First-principles data

DFT-r2SCAN gives Zn2Ga2O5 (R3m, #160) a theoretical band gap of 1.69 eV.

r²SCAN+rVV10 predicts that a (0001)-oriented surface of In2BiAs2 (P-6m2, #187) has a surface energy of 0.51 J/m².

DFT-r2SCAN predicts that NbWCr4 (F-43m) has a reflectance (450 nm) of 62 %, a reflectance (550 nm) of 63 %, a reflectance (633 nm) of 63 % and a reflectance (650 nm) of 62 %.

r²SCAN+U gives Mg3VO4 (Cmmm, #65) a highest phonon frequency of 684 cm-1, a highest longitudinal phonon frequency at gamma of 684 cm-1, a mean phonon frequency of 386 cm-1, a Debye temperature of the mean phonon frequency of 741 K, a widest phonon gap of 0 cm-1 and a zero point energy of 71.8 meV/atom.

DFT-PBEsol predicts that WVN (C2/m, #12) has a longitudinal speed of sound in a polycrystal of 6.047 km/s, a transverse speed of sound in a polycrystal of 2.885 km/s and an elastic Debye temperature of 432.8 K.

r²SCAN+U shifted to the HSE06 gap gives Pr3MoO7 (P2_12_12_1, #19) a refractive index at 589 nm (along a) of 2.29, a refractive index at 589 nm (along b) of 2.29 and a refractive index at 589 nm (along c) of 2.40.

When unstrained MnS2 (Pa-3) is measured, the band gap is 2.0 eV (approximate value quoted from Zhou et al.). DFT-HSE06 predicts that MnS2 (R-3m) (on the lattice of TiS2) has a theoretical band gap of 0.57 eV.

DFT-r2SCAN predicts that Sc3Te2Se (P-3m1, #164) (uniaxial strain ∥ [0001]: -3%) has a lowest optical phonon at the zone centre (negative if imaginary) of 100.0 cm⁻¹.